Calculated properties

formula & symmetry & system & measured & theory & atomic volume [Å³ per atom] \\
\hline
Tl2WO4 & C2 & - & - & r2SCAN+rVV10 & 18.9 \\
Zr2NbMoC3 & R3m & - & - & GGA-PBEsol & 12.8 \\
Hf2FeIr3 & Cmmm & - & - & SevenNet-l3i5 (machine-learned potential) & 16.1 \\
BaAgAs & P6_3/mmc & - & volume = 27.32 Å³/atom (diffraction) & r²SCAN & 27.8 \\
Ca2Ge & Pnma & - & Ca2Ge (P63mc): volume = 31.39 Å³/atom (diffraction) & r2SCANh & 27.8 \\
RbCuRu2O8 & R-3 & - & - & r²SCAN & 15.4 \\
Ir2CrGa & I4/mmm & - & - & r²SCAN & 13.7 \\
Pt2PdSe6 & P-31m & - & - & BEEF-vdW & 22.0 \\
Y2C3N6 & C2/m & biaxially strained by +1.2% in the (001) plane & - & r²SCAN & 13.0 \\
La2Ru4IrB4 & Fmmm & - & - & r²SCAN & 14.4 \\
Y6Rh5Pt & Cmmm & - & - & r²SCAN & 20.1 \\
In2Si2O7 & C2/m & - & volume = 11.89 Å³/atom (300 K, diffraction) & TM & 12.1 \\